Simulation summary

When the K3In4Bi4 (013) surface in Immm, #71 is calculated with r2SCAN+rVV10, the work function is 3.08 eV.

When the BiTeSe3 (113) surface in P21/m, #11 is calculated with r2SCAN+rVV10, the work function is 4.40 eV.

When the Zr2Nb (100) surface in P4/nmm, #129 (8.3 Å thick film) is calculated with optPBE-vdW, the work function is 3.52 eV.

When the (001) surface of Dy2CuGe6 in Amm2 (ending in 2 Ge over 2 Ge and Cu) is calculated with DFT (r2SCAN), the work function is 4.41 eV.

When the ThSi2 (001) surface in I41/amd, #141 is calculated with DFT (r2SCAN), the work function is 4.38 eV.

When the TiP-type ZrAs (0001) surface (terminated by a half layer of As, with Zr beneath) is calculated with DFT (r2SCAN), the work function is 5.03 eV.

When the Ag3SbTe4 (021) surface in C2/m, #12 (Te-terminated, with Ag3SbTe2 beneath) is calculated with r2SCAN+rVV10, the work function is 4.84 eV.

We ran DFT (r2SCAN) on the (10-10) surface of C40 TiSi2 in P6222 (ending in 2 Si over Si) and found that its work function is 4.30 eV. In the lab, TiSi2 (Fddd) shows a work function of 4.53 eV (photoemission in ultrahigh vacuum).

We ran DFT (LDA) on the (101) surface of CuAl5 in P4/mmm (10.9 Å film) and found that its work function is 4.23 eV.

When the Ca2Pd2Ge (111) surface in Fdd2, #43 (terminated by a half layer of CaPd, with Ca beneath) is calculated with DFT (r2SCAN), the work function is 2.64 eV.

We ran DFT (r2SCAN) on the Cr4As3 (20-1) surface in Cm, #8 (terminated by a half layer of Cr, with CrAs beneath) and found that its work function is 4.28 eV.

When the Re2Al (107) surface in I4/mmm, #139 is calculated with DFT (r2SCAN), the work function is 4.27 eV.

We ran DFT (r2SCAN) on the MgScTa2N4 (10-10) surface in P-3m1, #164 and found that its work function is 3.36 eV.

When the L12 TiRh3 (111) surface (8.8 Å thick film) is calculated with r2SCAN+SOC, the work function is 4.70 eV.

When the τ-MnAl (101) surface is calculated with DFT (r2SCAN), the work function is 4.66 eV.

We ran DFT (r2SCAN) on the Zr2MoC3 (131) surface in C2/m, #12 and found that its work function is 3.41 eV.

When the AlCr2Te4 (111) surface in Fd-3m, #227 is calculated with DFT (r2SCAN), the work function is 4.49 eV.

When the NiAs-type RhBi (10-10) surface (Bi-terminated, with 2 Rh beneath) is calculated with DFT (r2SCAN), the work function is 4.37 eV.

We ran DFT (r2SCAN) on the Ni3Pt (100) surface in P4/mmm, #123 (terminated by a half layer of Ni, with NiPt beneath) and found that its work function is 4.53 eV.

When the (100) surface of Zr3O in Cmc21 is calculated with DFT (PBEsol), the work function is 3.13 eV.

We ran DFT (r2SCAN) on the C15 PuRh2 (110) surface (terminated by a half layer of Rh, with PuRh, Rh, PuRh, Rh, PuRh, Rh and PuRh beneath) and found that its work function is 3.76 eV.

When the (001) surface of Nd3Pt7Sb4 in C2/m (ending in half a plane of Pt over Pt and NdPt) is calculated with DFT (r2SCAN), the work function is 4.01 eV.

We ran DFT (r2SCAN) on the (10-11) surface of TlMo6O17 in P-3m1 (ending in O over O (out of 4 O), Mo, 3 O (out of 4 O), Mo, 2 O and Mo) and found that its work function is 5.72 eV.

When the (101) surface of W2B in I4/mcm is calculated with DFT (r2SCAN), the work function is 4.37 eV.

We ran DFT (r2SCAN) on the DyCu4Ag (111) surface in F-43m, #216 (Dy-terminated, with Cu beneath) and found that its work function is 3.09 eV.

When a (110)-oriented slab of La5AgZn4 (thickness ≈ 8 Å, Cu substituted for the outermost Ag) is calculated with DFT (r2SCAN), the work function is 3.09 eV.

We ran DFT (PBEsol) on the Cs2BiF6 (111) surface in Fm-3m, #225 (10.7 Å thick film) and found that its work function is 5.61 eV.

When the Ti7WN8 (110) surface in Fm-3m, #225 (Ti4N4-terminated, with Ti3WN4 beneath) is calculated with DFT (r2SCAN), the work function is 3.12 eV.

When the Ti2Be2Ga (301) surface in P4/mbm, #127 is calculated with DFT (r2SCAN), the work function is 4.00 eV.

We ran DFT (r2SCAN) on the GdAl3 (10-11) surface in R-3m, #166 (Gd-terminated, with Al beneath) and found that its work function is 3.57 eV.

We ran DFT (r2SCAN) on the (001) surface of ScPdZn in Cmcm (ending in half a plane of Zn over ScPd) and found that its work function is 3.97 eV.

We ran DFT (r2SCAN) on the (102) surface of Mn5SiB2 in I4/mcm and found that its work function is 4.37 eV.